When trigonal Cd2S5TeZn4 (space group P3) (under biaxial strain of -1.5% in the (0001) plane) is calculated with HSE06 hybrid DFT, the calculated energy gap is 2.66 eV. When triclinic H4RbRh (space group P-1) is calculated with r2SCAN meta-GGA, the calculated minimum vertical gap between the valence and conduction bands is 1.35 eV. When the tetragonal Cu2MgSnTe4 (103) surface (space group I-4) (Te termination above Mg) is calculated with r2SCAN+rVV10, the work function Φ is 4.67 eV. We ran r2SCAN+rVV10 with HSE06 band edges on an arsenic antisite on the gallium site in CuAu-type As2GaIn and found that its zero-phonon line (ZPL) for hole capture at q = 0 is 0.46 eV, its structural relaxation energy after a defect of charge 0 captures a hole is 0.12 eV, its average phonon energy for hole capture in charge state 0 is 20 meV, its Huang–Rhys factor S (lower bound, hole capture, q = 0) is 6.0, its classical barrier for nonradiative hole capture in charge state 0 is 0.24 eV and its PL peak position for radiative hole capture by the 0 charge state is 0.34 eV. We ran r2SCAN meta-GGA on B2SeS2 (space group I41md) and found that its band gap pressure coefficient is -5.6 meV/GPa, its calculated hydrostatic deformation potential of the gap (dE_g/dlnV) is 0.42 eV, its calculated logarithmic volume derivative of the minimum direct bandgap is 0.42 eV and its incompressibility K is 75.8 GPa. We ran r2SCAN+U on tetragonal CuF8Li6 (space group I4/mmm) and found that its mean Bader basin volume V_Bader of Li is 2.9 Å^3, its mean Bader basin volume V_Bader of Cu is 8.0 Å^3 and its mean Bader basin volume V_Bader of F is 13.7 Å^3. When orthorhombic AuIn5Rh6 (space group Cmmm) is calculated with r2SCAN meta-GGA, the mean Bader basin volume V_Bader of Rh is 17.4 Å^3, the mean Bader basin volume V_Bader of Au is 18.1 Å^3 and the mean Bader basin volume V_Bader of In is 14.6 Å^3. We ran r2SCAN meta-GGA on Sc2TiCo5Si2 (space group P4/mbm) and found that its n(Sc 3d) per atom summed over filled states is 1.9, its occupied Sc 3d band center relative to the Fermi level is -2.17 eV, its n(Ti 3d) per atom summed over filled states is 2.9, its occupied Ti 3d band center relative to the Fermi level is -1.97 eV, its n(Co 3d) per atom summed over filled states is 7.9 and its occupied Co 3d band center relative to the Fermi level is -2.09 eV. When Ca4Au3In (space group Pmmm) is calculated with r2SCAN meta-GGA, the imaginary dielectric function ε2 (interband only) at 3 eV is 6.3 and the imaginary dielectric function ε2 (interband only) at 5 eV is 4.5. When monoclinic BrI2OV (space group C2/m) is calculated with r2SCAN+rVV10, the ΔEf is -1.09 eV per atom. When triclinic C8H10N14O4 (space group P-1) is calculated with r2SCAN+rVV10, the n(C 2p) per atom summed over filled states is 2.5, the centre of gravity of the occupied C 2p states with respect to the top of the valence band is -5.14 eV, the n(H 1s) per atom summed over filled states is 0.6, the centre of gravity of the occupied H 1s states with respect to the top of the valence band is -6.85 eV, the n(O 2p) per atom summed over filled states is 4.4 and the centre of gravity of the occupied O 2p states with respect to the top of the valence band is -3.40 eV. When Mg2Cd3Se5 (space group I-4m2) is calculated with r2SCAN and r2SCAN+rVV10, the refractive index n⊥ for polarisation normal to c is 2.331 and the refractive index for light polarized along the c axis is 2.315. When tetragonal AsMoO5 (space group P4/n) is calculated with r2SCAN+U+rVV10, the electric field gradient (EFG) Vzz at molybdenum nuclei is 19.3 ×10²¹ V/m², the EFG asymmetry parameter η at the Mo site is 0.00, the modulus of the molybdenum nuclear quadrupole coupling e²Qq/h is 10.3 MHz, the position of the highest-frequency peak in the molybdenum NQR spectrum is 3.09 MHz, the electric field gradient (EFG) Vzz at arsenic nuclei is 1.87 ×10²¹ V/m² and the EFG asymmetry parameter η at the As site is 0.01. When tetragonal B2Ru5V2Zr (space group P4/mbm) is calculated with r2SCAN meta-GGA, the N(EF) is 0.25 per eV per atom. When tetragonal Co3Pt (space group P4/mmm) is calculated with r2SCAN meta-GGA, the Pt magnetic moment is 0.33 Bohr magnetons. We ran HISS on B19 MoRh and found that its lowest zone-center optical phonon frequency (negative if imaginary) is -113.7 cm⁻¹. When monoclinic Fe2OPt (space group C2) is calculated with r2SCAN meta-GGA, the magnitude of the Fe spin magnetic moment with spin-orbit coupling is 3.26 Bohr magnetons, the magnitude of the Pt spin magnetic moment with spin-orbit coupling is 0.48 Bohr magnetons, the magnitude of the O spin magnetic moment with spin-orbit coupling is 0.29 Bohr magnetons and the net spin magnetic moment including spin–orbit interaction is 7.74 μB per formula unit. We ran HSE06 with spin–orbit coupling on AgCd2InSe4 (space group I-42m) and found that its relaxation-time-normalized electrical conductivity of the undoped crystal at 600 K is 5.7e-05 ×10¹⁸ per Ω m s and its relaxation-time-normalized electrical conductivity of the undoped crystal at 900 K is 0.0044 ×10¹⁸ per Ω m s. When BaVO3 (space group P1) is calculated with r2SCAN+U, the constant-volume specific heat (Cv, 298 K) is 0.423 J/g·K. When cubic Co2O4Zn (space group Fd-3m) is calculated with B3LYP, the calculated minimum vertical gap between the valence and conduction bands is 4.12 eV. In experiments on Co2O4Zn (Fd-3m), the band gap is 1.3 eV (film, x-ray photoemission and absorption with optical spectroscopy). When monoclinic La3Li2Pb4 (space group C2/m) is calculated with r2SCAN meta-GGA, the first-neighbor distance r(Li–Pb) is 2.76 Å, the first-neighbor distance r(Li–La) is 3.24 Å and the first-neighbor distance r(La–Pb) is 3.36 Å. When trigonal Ca2P7Pd12 (space group P-3) is calculated with r2SCAN meta-GGA, the real part ε1 of the complex permittivity for 633 nm light is -3.8 and the ε″(633 nm) is 16. When monoclinic As3CuO8 (space group C2/m) is calculated with r2SCAN meta-GGA, the mean atomic volume is 13.2 Å³/atom. We ran HSE06 hybrid DFT on K5UO5 (space group C2/m) and found that its max. abs. magnetic moment per U atom (within atomic spheres) is 0.88 Bohr magnetons.